Crystal & Space group & Case & Functional & Remark & Result & measured \\
\hline
tetragonal Ta$_2$NiB$_2$ & No. 127 & - & DFT-r2SCAN & - & Ta 5d orbital occupancy per atom 4.0; centre of gravity of the occupied Ta 5d states with respect to the Fermi energy -3.37 eV; Ni 3d orbital occupancy per atom 8.7; centre of gravity of the occupied Ni 3d states with respect to the Fermi energy -2.36 eV; B 2p orbital occupancy per atom 2.6; centre of gravity of the occupied B 2p states with respect to the Fermi energy -4.26 eV & - \\
V4MnRu3 & P4/mmm & - & DFT-r2SCAN & - & V 3d partial density of states at the Fermi level per eV per V atom 1.08; Mn 3d partial density of states at the Fermi level per eV per Mn atom 0.47; Ru 4d partial density of states at the Fermi level per eV per Ru atom 0.58 & - \\
tetragonal CoPa$_2$MoO$_8$ & No. 82 & - & r²SCAN+U & - & atomic volume 12 Å³/atom & - \\
orthorhombic V$_2$RhIr$_5$ & No. 38 & - & DFT-r2SCAN & - & shear modulus of elasticity 191 GPa; Young's modulus 483 GPa; Poisson's ratio ν 0.26; D$_{calc}$ 17.6 g/cm³; bulk modulus under hydrostatic loading 338 GPa; elastic anisotropy (universal index) 0.15 & - \\
L12 Sc$_3$In & - & (110) surface plane, terminated by 2 Sc over ScIn & DFT-r2SCAN & - & E$_{vac}$ − E$_F$ 3.2 eV & - \\
hexagonal Ta$_4$CN$_3$ & No. 187 & - & DFT-r2SCAN & - & shear modulus of elasticity 236 GPa; Young's modulus 577 GPa & - \\
orthorhombic Na$_3$OsCl$_8$ & No. 21 & - & r²SCAN+rVV10 shifted to the HSE06 gap & - & computed optical absorption onset relative to E$_g$ 0.00 eV; direct absorption onset at α = 10 μm⁻¹ 1.47 eV; α$_{dir}$(589 nm) 5.9 per μm; photovoltaic efficiency limit of a 0.5 μm film from direct optical transitions 23.8 % & - \\
tetragonal MnAl$_3$ & No. 139 & - & DFT-r2SCAN & - & main component V$_{zz}$ of the EFG tensor at Mn -1.33 ×10²¹ V/m²; EFG asymmetry parameter η at the Mn site 0.00; magnitude of C$_Q$(Mn) 10.6 MHz; highest zero-field quadrupole resonance frequency of the Mn nuclei 3.18 MHz & - \\
SrPd$_5$(10$\bar{1}$0)/cubic GaN(110) stack & - & - & r²SCAN+rVV10 with HSE06 band edges & this method failed a lab check: a barrier's change between two metals on one substrate & n-type SBH 1.41 eV; p-type SBH 1.59 eV & - \\
ScMg2Ag & Cmcm & - & DFT-r2SCAN & - & reflectivity (450 nm) 47 %; reflectivity (550 nm) 64 %; reflectivity (633 nm) 70 %; reflectivity (650 nm) 70 % & - \\
LuZrF7 & P21 & - & DFT-r2SCAN & - & main component V$_{zz}$ of the EFG tensor at Lu 10.5 ×10²¹ V/m²; EFG asymmetry parameter η at the Lu site 0.35; magnitude of C$_Q$(Lu) 890 MHz; highest zero-field quadrupole resonance frequency of the Lu nuclei 188 MHz; main component V$_{zz}$ of the EFG tensor at Zr -2.39 ×10²¹ V/m²; EFG asymmetry parameter η at the Zr site 0.94 & - \\
hexagonal NaNbS$_2$ & No. 194 & - & DFT-r2SCAN & - & net magnetic moment μ 0.0 μ_B/atom & - \\
ordered SnS$_{0.5}$Se$_{0.5}$Te & C2/m & neutral S$_{Sn}$ (next to 2 Se and 4 Te), 36-atom supercell & DFT-r2SCAN & - & DOS near E$_F$ (about ±0.4 eV) 0.209 states/eV per atom & - \\
Mg5NpN5 & C2/m & - & DFT-r2SCAN & - & number of interstitial electrons per formula unit 0.48 & - \\
rhombohedral Ga$_5$Al$_2$P$_3$Sb$_4$ & No. 160 & at 4.5 GPa & DFT-r2SCAN & - & lattice parameter a 4.056 Å; c-axis lattice parameter 69.72 Å; D$_{calc}$ 4.929 g/cm³; average nearest-neighbor distance 2.434 Å; distance from aluminum to the closest atom in its first coordination shell 2.328 Å; longest center-to-vertex distance in the Al coordination polyhedron 2.550 Å & - \\
SbPS4 & P-1 & As on S's site, site 2i at 0.2 0.87 0.75 & DFT-HSE06 & further charges may be stable & (-/+) transition level above the valence band 1.11 eV; (-/+) transition level below the conduction band 1.64 eV & - \\
cubic Fr$_2$CeAgCl$_6$ & No. 225 & - & r²SCAN+U & - & absolute local spin moment on Ce including SOC 0.98 μ_B; spin contribution to the total magnetic moment with SOC 0.99 μB per formula unit & - \\
orthorhombic Y$_2$ScRhAl$_3$Ge$_2$ & No. 38 & - & DFT-r2SCAN & - & main component V$_{zz}$ of the EFG tensor at Y 2.66 ×10²¹ V/m²; EFG asymmetry parameter η at the Y site 0.55; main component V$_{zz}$ of the EFG tensor at Sc 1.28 ×10²¹ V/m²; EFG asymmetry parameter η at the Sc site 0.81; magnitude of C$_Q$(Sc) 6.79 MHz; highest zero-field quadrupole resonance frequency of the Sc nuclei 1.35 MHz & - \\
monoclinic CsCu$_3$TiSe$_4$ & No. 11 & - & DFT-HSE06 & - & computed band gap E$_g$ 2.2 eV & - \\
orthorhombic Hf$_3$InP & No. 63 & - & DFT-r2SCAN & - & atomic volume 21 Å³/atom & - \\
zircon-type ZrSiO$_4$ & - & interstitial H atom & DD-RSH-CAM & - & (-/+) transition level above the valence band 5.87 eV; (-/+) transition level below the conduction band 2.14 eV & - \\
LiMnAs & P4/nmm & -1% biaxial strain in the (100) plane & DFT-PBEsol & - & c-axis lattice parameter 5.978 Å; D$_{calc}$ 4.611 g/cm³; average nearest-neighbor distance 2.497 Å; distance from manganese to the closest atom in its first coordination shell 2.456 Å; longest center-to-vertex distance in the Mn coordination polyhedron 2.465 Å; out-of-plane strain normal to (100) 0.526 % & unstrained LiMnAs (LiMnP type, P4/nmm): density = 4.02 g/cm³ (measured density); unstrained LiMnAs (tetragonal, P4/nmm): a = 4.255, c = 6.164 Å (293 K, powder XRD) \\
monoclinic AgCuAl & No. 11 & (010) surface plane, 11.0 Å film & WC & doubtful & E$_{vac}$ − E$_F$ 4.6 eV & - \\
MgIn2 & I4/mmm & +4.5% uniaxial strain along [110], other dimensions held & vdW-DF-cx & - & DOS near E$_F$ (about ±0.2 eV) 0.453 states/eV per atom; Fermi velocity averaged over the Fermi surface 11.03 10⁵ m/s; energy difference ΔE with respect to the unstrained lattice 7.750 meV atom⁻¹; stress along the uniaxial loading direction (positive for tension) 1.978 GPa & - \\
rhombohedral Na$_2$PbMgF$_6$ & No. 146 & - & DFT-r2SCAN & - & energy above the convex hull 58 meV atom⁻¹; E$_{coh}$ 4.25 eV atom⁻¹; D$_{calc}$ 4.62 g/cm³; formation energy per atom including spin-orbit coupling -3.019 eV atom⁻¹ & - \\
rhombohedral BaFe$_2$Nb$_2$(PO$_4$)$_6$ & No. 146 & - & r²SCAN+U & - & m$_h$ (∥ ab) 15 m₀; effective mass of holes in the c direction 13 m₀ & - \\
rhombohedral SrPdF$_6$ & No. 148 & neutral F vacancy defect, 32-atom cell, from the pure elements & SevenNet-0 (machine-learned potential) & - & defect formation enthalpy ΔH$_f$ 2.2 eV & - \\
monoclinic La$_4$CoNi & No. 11 & - & DFT-r2SCAN & - & atomic volume 29 Å³/atom & - \\
tetragonal Ti$_2$Ru$_2$NiCuAl$_2$ & No. 115 & - & MS-PBEl & - & atomic volume 14 Å³/atom & - \\
monoclinic SrY$_2$F$_8$ & No. 12 & - & DFT-r2SCAN & has imaginary modes; without LO-TO splitting & maximum zone-center phonon frequency (no LO-TO splitting) 458 1/cm & - \\
orthorhombic CdZn$_4$Te$_4$S & No. 44 & Li at the Cd position, in the growth that favours it most & r²SCAN+rVV10 with HSE06 band edges & - & formation energy with the Fermi level at midgap -0.28 eV & - \\
tetragonal AgMg$_2$GaTe$_4$ & No. 121 & Li at the Ga position & the study of a defect (r²SCAN+rVV10, against HSE06's band edges, with one trapped carrier's self-interaction removed) & - & defect formation energy for a midgap Fermi level, minimized over the allowed atomic chemical potentials 1.00 eV & - \\